Computed values

wurtzite ZnS (P63mc, No. 186), +0.75% strain applied along the [1-100] axis by DFT-PBEsol -> lowest zone-centre optic mode frequency (negative when imaginary) 68.80 cm-1, mean κ_lat (T = 300 K) 39.63 W/(m·K), phonon thermal conductivity perpendicular to the c-axis at 300 K 39.88 W/(m·K), c-axis lattice thermal conductivity at 300 K 39.15 W/(m·K), directionally averaged lattice thermal conductivity at 300 K without isotope scattering 44.85 W/(m·K) [lab value: unstrained ZnS (F-43m): thermal conductivity 27 W/(m K) (300 K); unstrained ZnS (cubic, F-43m): thermal conductivity 0.27 W/(cm K), or 27 W/(m K) (300 K); unstrained ZnS (wurtzite, P63mc): thermal conductivity 27 W/(m K) (in the basal plane)]
cubic La3CAs (Pm-3m, No. 221) by PET-MAD-S 1.6 (machine-learned potential) -> lowest zone-centre optic mode frequency (negative when imaginary) 26.02 cm-1
cubic Nb2VMo (Fm-3m, No. 225) by MACE-MPA-0 (machine-learned potential) -> lowest zone-centre optic mode frequency (negative when imaginary) 184.1 cm-1
Pd7Au (Fm-3m) by DFT-r2SCAN -> lowest zone-centre optic mode frequency (negative when imaginary) 86.27 cm-1
Mg2CuAlTe4 (I-42m) by PET-OMat-S (machine-learned potential) -> lowest zone-centre optic mode frequency (negative when imaginary) 53.11 cm-1
cubic PtPdAl2 (Fm-3m, No. 225) by DFT (LDA) -> lowest zone-centre optic mode frequency (negative when imaginary) 110.9 cm-1
rhombohedral CoPt3Al4 (R3, No. 146) by PET-OMat-S (machine-learned potential) -> lowest zone-centre optic mode frequency (negative when imaginary) 92.51 cm-1
tetragonal LaTaGe (P4/nmm, No. 129) by DFT-HSE06 -> lowest zone-centre optic mode frequency (negative when imaginary) 85.25 cm-1
tetragonal Ti4AgAl5 (P4/mmm, No. 123) by DFT-PBEsol -> lowest zone-centre optic mode frequency (negative when imaginary) 64.81 cm-1, phonon-induced electrical resistivity parallel to the basal plane at 300 K 23.60 uOhm cm, phonon resistivity ρph parallel to c at T = 300 K 58.30 uOhm cm, electron-phonon coupling constant λ 0.417, electronic mean free path at T = 300 K 4.398 nm
rhombohedral W2CSe2 (R-3m, No. 166) by HSE06+D3(BJ) -> lowest zone-centre optic mode frequency (negative when imaginary) 112.9 cm-1
tetragonal ordered In2As0.5P0.5Bi (I-4, No. 82) by DFT-r2SCAN -> lowest zone-centre optic mode frequency (negative when imaginary) 34.76 cm-1
rhombohedral ordered Ge1.5Sn0.5O3 (R-3, No. 148) by MACE-MPA-0 (machine-learned potential) -> lowest zone-centre optic mode frequency (negative when imaginary) -29.93 cm-1
rhombohedral ZnPbF6 (R-3, No. 148), +2% strain applied along the [1-100] axis by MACE-MPA-0 (machine-learned potential) -> lowest zone-centre optic mode frequency (negative when imaginary) 96.97 cm-1
monoclinic Ba2Ag2S2Se (C2/m, No. 12), -1.5% (001) biaxial strain by DFT-r2SCAN -> lowest zone-centre optic mode frequency (negative when imaginary) 53.57 cm-1
trigonal Al4NP2Sb (P3m1, No. 156), cell parameters taken from Ga4NP2Sb by DFT-r2SCAN -> lowest zone-centre optic mode frequency (negative when imaginary) 55.51 cm-1
Sr2SSe (R3m) by DFT-PBEsol -> lowest zone-centre optic mode frequency (negative when imaginary) 94.79 cm-1, mean κ_lat (T = 300 K) 4.636 W/(m·K), phonon thermal conductivity perpendicular to the c-axis at 300 K 4.855 W/(m·K), c-axis lattice thermal conductivity at 300 K 4.199 W/(m·K), directionally averaged lattice thermal conductivity at 300 K without isotope scattering 4.715 W/(m·K)